CsRbNa2SeS in Amm2 by GGA-PBEsol (remark: doubtful: it relaxed to a cell whose proportions differ from the given one's by over 8%) => volume 29.9 Å³ per atom
orthorhombic Li2O in Pnma by r²SCAN => volume 7.6 Å³ per atom [measured: Li2O (Fm-3m): volume = 8.19 Å³/atom (diffraction)]
Mn2FeRu in Pmm2, at 4 GPa by r²SCAN => volume 11.0 Å³ per atom
Mn3FeAl4 in P4/mmm by r²SCAN => volume 13.6 Å³ per atom
monoclinic Ni3CuPt3Co in C2 by r²SCAN => volume 12.7 Å³ per atom
tetragonal Ru2LuP2 in I4/mmm by GGA-PBEsol => volume 14.9 Å³ per atom
GaVO4 in Cmcm by r²SCAN+U => volume 11.5 Å³ per atom
Mg2TiCu in I4/mmm by BLYP => volume 18.3 Å³ per atom